Calculations on AgNbO3 in Pmc21 with r2SCAN meta-GGA yield a ΔHf of -2.08 eV/atom. As measured, unstrained ZnSe (F-43m) has a volume of 22.55 Å³/atom (diffraction). With DFT (PBEsol), we obtain for zinc-blende ZnSe (uniaxial [001] strain of -0.8%) a volume of 22.3 Å3/atom. With r2SCAN meta-GGA, we obtain for an oxygen interstitial in Al20W2Th in Fd-3m an O–host binding energy for a single guest atom of 3.99 eV, an excess volume of the cell with one added O atom over the pristine cell of 6.0 Å3 and a change in total magnetic moment of the cell on adding one O atom of 0.00 μ_B. With PBEsol with the coupling to phonons, we obtain for Rh3ScH2 in R3m a Sommerfeld coefficient of 9.12 mJ/(mol K²). Calculations on CrY2O6 in C2/c (temperature: 300) with Boltzmann equation in r²SCAN yield a κl,avg (300 K, phonon BTE, r2SCAN) of 1.75 W/mK. Calculations on C15 V2Zr with PET-OMat-S (machine-learned potential) yield a frequency of the lowest Γ-point optical mode (negative values denote imaginary frequencies) of 101.4 cm⁻¹. Calculations on a 2D sheet of BiSbTe3 in R-3m (3-layer) with PBE+D3(BJ) yield a cleavage energy of 0.47 J/m2. With Boltzmann transport at a constant relaxation time (r²SCAN's bands fitted to HSE06's, with spin-orbit coupling), we obtain for ordered Na0.25Li0.75H in P4/mmm (temperature: 600, bands: hse06, doping: 20) a thermopower at 600 K for hole doping of 10²⁰ cm⁻³ within the constant scattering time approximation of 351 μV K⁻¹, a hole conductivity effective mass m*c (p = 10²⁰ cm⁻³, T = 600 K) of 0.77 m₀, a Fermi surface complexity factor at 600 K for a hole concentration of 10²⁰ cm⁻³ of 9.8, a (S²σ)_max for hole doping (CRTA, τ = 10 fs, T = 600 K) of 104.3 μW/(cm K²), a best-axis power factor S²σ at optimal hole doping at 600 K for a relaxation time of 10 fs of 131.1 μW/(cm K²) and a p-type PF_best/PF_worst at 600 K and the optimal doping for the best axis of 1.5. With DFT (PBE), we obtain for FeZr3B5 in Amm2 a maximum local magnetic moment of 0.85 μ_B, a saturation magnetisation μ_0M_s of 0.00 T, a spin polarization ratio at the Fermi energy (absolute value) of 0.0 % and an energy advantage of parallel spin alignment over the best alternative arrangement of 0.0 meV per magnetic atom. Calculations on Zn2Ir in P4/mmm with r2SCAN meta-GGA yield a mass density of 10.69 g/cc, a cohesive energy per atom of 3.62 eV/atom and a DOS at the Fermi level of 0.31 per eV per atom. Experiment gives NaN3 (R-3m) a formation enthalpy of 21.7 kJ/mol (298.15 K). With HSE06 hybrid DFT, we obtain for sodium azide in Pnnm a ΔHf of 0.00 eV/atom. Calculations on Ba2ThSnO6 in C2/m with r²SCAN+rVV10 yield a ΔHf of -3.13 eV/atom. Calculations on NaK2Sb in P63/mmc with r²SCAN+rVV10 yield a calculated minimum vertical gap between the valence and conduction bands of 0.85 eV. Calculations on ordered Sc0.5Al0.5N in P3m1 ((0001)-plane biaxial strain: +0.8%) with DFT (PBEsol) yield a bulk modulus K of 154 GPa. Calculations on CdRb2F4 in I4/mmm with r²SCAN+rVV10 yield a mass density of 4.50 g/cc, a formation energy with respect to competing phases of 1 meV per atom and a cohesive energy per atom of 3.73 eV/atom. With HSE06 hybrid DFT, we obtain for CsAgHfS3 in Cmcm a calculated electronic band gap of 1.81 eV. Calculations on CrGaO3 in R3c with r²SCAN+U+rVV10 yield a mass density of 5.83 g/cc and a formation energy with respect to competing phases of 12 meV per atom. Calculations on Nb4B7 in P-6m2 with r2SCAN meta-GGA yield a ΔHf of -0.76 eV/atom. In the lab, unstrained ZnTe (zincblende, F-43m) shows a hole mass of 0.65 m_e (300 K). Calculations on zinc telluride in F-43m ((001)-plane biaxial strain: -3.6%) with LAK yield a hole conductivity effective mass (directional harmonic mean) of 0.237 m₀, a strain energy per atom of 19.69 meV per atom and an average in-plane normal stress (+ tensile, − compressive) of -2.612 GPa. With DFT (PBE), we obtain for Ir3Si in Pm-3m a density of electronic states g(E) within roughly 0.2 eV on either side of the Fermi level of 0.984 states/eV per atom, a mean Fermi speed of 2.844 10⁵ m/s, a shear modulus (VRH average) of 133.3 GPa, a modulus of elasticity (Hill average) of 348.6 GPa, a second-order elastic constant C11 of 421.8 GPa and a second-order elastic constant C12 of 241.9 GPa. Measurements on FeAl (B2, Pm-3m) find a density of 5.5 g/cm³. With r2SCAN meta-GGA, we obtain for iron monoaluminide in P4/mmm a mass density of 5.45 g/cc, a formation energy with respect to competing phases of 45 meV per atom, a cohesive energy per atom of 4.33 eV/atom and a DOS at the Fermi level of 0.50 per eV per atom. Calculations on Nb2BS in P63/mmc with r²SCAN+rVV10 yield a mass density of 6.73 g/cc, a formation energy with respect to competing phases of -21 meV per atom, a cohesive energy per atom of 6.77 eV/atom and a DOS at the Fermi level of 0.32 per eV per atom. With r²SCAN+U+rVV10, we obtain for VSCl3 in P2/c a volume of 22.9 Å3/atom. With r²SCAN+U, with Eu²⁺ and U = 5 eV, we obtain for Sc2EuO4 in Cmcm (U: 5, valence: 2) an energy gap Eg including the 4f states at the r2SCAN+U level of 0.59 eV. Calculations on CuPt in P-6m2 with phonons alone in PBEsol, at 300 K yield a 300 K mean free path of conduction electrons of 19.5 nm. Calculations on FeRb3O2 in P42/mnm with r2SCAN meta-GGA yield a mass density of 3.78 g/cc, a formation energy with respect to competing phases of 33 meV per atom and a cohesive energy per atom of 3.29 eV/atom. With PET-OMat, anharmonic (SCPH), at 300 K, on a structure that the potential relaxed and DFT didn't, we obtain for Sr3ThN3H in Pm-3m (temperature: 300) an equilibrium volume at room temperature (SCPH, MLIP) of 18.63 Å3/atom. With r²SCAN+U, we obtain for monoclinic double perovskite IrCoSr2O6 in C2/m a volume of 12.3 Å3/atom. Experiment gives ScCuS2 (P3m1) a volume of 18.40 Å³/atom (diffraction). Calculations on ScCuS2 in P3m1 with r2SCAN meta-GGA yield a volume of 18.2 Å3/atom. In the lab, Ta2B (C16 (Al2Cu type), I4/mcm) shows a band gap of 0 eV (a metal, no gap). With r2SCAN meta-GGA, we obtain for ditantalum boride in P-3m1 a calculated electronic band gap of 0.00 eV. Calculations on ZnMg2N2 in P3m1 with r2SCAN meta-GGA yield a volume of 11.3 Å3/atom. Calculations on elpasolite YNaRb2F6 with r2SCAN meta-GGA yield a rubidium p-band centre (occupied states only) of -6.92 eV.